Simulation summary

r2SCANh gives MoCa$_{3}$O$_{6}$ [P2$_{1}$/c] a computed energy gap of 3.63 eV.
PBEsol+DMFT predicts that InPd$_{2}$Zn [P4/mmm] has a computed energy gap of 0.00 eV.
r2SCAN+rVV10 predicts that La$_{3}$As$_{4}$ [P2/c] has a computed energy gap of 0.00 eV.
r²SCAN gives NiRh2Ga3 [P4/mmm] a computed energy gap of 0.00 eV.
HSE gives Sr5Sn4 [C2/m] a computed energy gap of 0.00 eV.
HSE predicts that CsGdTeSe [P63mc] has a computed energy gap of 2.07 eV.
HSE predicts that α-BaB$_{2}$O$_{4}$ has a computed energy gap of 6.29 eV. Experiment gives BaB2O4 (β, R3c) a band gap of 6.24 eV (single crystal, 298 K, indirect, optical absorption edge).
HSE gives TaBi$_{2}$LaO$_{7}$ [Imma] a computed energy gap of 2.85 eV.
HSE predicts that RuTaAs [Pnma] has a computed energy gap of 0.00 eV.
HSE gives ordered GeTe$_{0.5}$Se$_{0.5}$ [Pmc2$_{1}$] a computed energy gap of 0.47 eV.
HSE gives BeGeN$_{2}$ [P-4m2] a computed energy gap of 4.36 eV. In experiments on BeGeN2 (Pmc21), the band gap is 4.9 eV (powder, diffuse reflectance).
r2SCAN+U gives CoCuF$_{5}$ [Immm] a computed energy gap of 0.68 eV.
r²SCAN gives Cu6IrO8Cl [Fm-3m] a computed energy gap of 0.44 eV.
HSE12s predicts that VNbTa$_{3}$ [C2/m] has a computed energy gap of 0.00 eV.
HSE predicts that BeO [I4/m] has a computed energy gap of 8.39 eV. Experiment gives BeO (P63mc) a band gap of 10.6 eV.
GGA-PBEsol gives PbSnRh$_{6}$ [Cm] a computed energy gap of 0.00 eV.
GGA-PBEsol gives the (10-11) surface of SrMg2F6 [P-31m] (13.6 Å film) a computed energy gap of 6.23 eV.
r2SCAN+U gives Cu2Mg(PO4)2 [P-1] a computed energy gap of 2.43 eV.
HSE predicts that Eu$_{2}$Cs$_{2}$PAs [P4mm] (remark: doubtful) has a computed energy gap of 1.33 eV.
r²SCAN predicts that ScMo$_{2}$C$_{2}$H [P-3m1] has a computed energy gap of 0.00 eV.
BLYP gives NbNO [C2/m] a computed energy gap of 1.41 eV. As measured, NbNO (P21/c) has a band gap of 2.1 eV (film).
r²SCAN predicts that ZnHg$_{2}$ [Pnnm] has a computed energy gap of 0.00 eV.
HSE gives AlInB$_{2}$P$_{4}$ [P3m1] a computed energy gap of 0.46 eV.
DD-RSH-CAM gives K$_{2}$O [I4$_{1}$/amd] a computed energy gap of 3.19 eV.
HSE predicts that Au$_{2}$Li$_{6}$IBr$_{3}$ [C2] has a computed energy gap of 2.65 eV.
GGA-PBEsol gives NaLi2Sc4W3Mo2Co2 [P4/mmm] a computed energy gap of 0.00 eV.
optB86b-vdW predicts that ZrSrO$_{3}$ [Pnma] has a computed energy gap of 3.78 eV.
HSE gives VAlCsF$_{6}$ [Imma] a computed energy gap of 3.49 eV.
HSE gives MgHg4Se5 [I-4m2] a computed energy gap of 0.41 eV.
HSE predicts that TcRb$_{6}$F$_{12}$ [P-1] has a computed energy gap of 0.00 eV.
HSE gives GaZnCuSrSe$_{2}$S$_{2}$ [P3$_{1}$] a computed energy gap of 2.48 eV.
HSE gives Ni$_{3}$Cs$_{2}$Se$_{4}$ [Fmmm] a computed energy gap of 1.95 eV.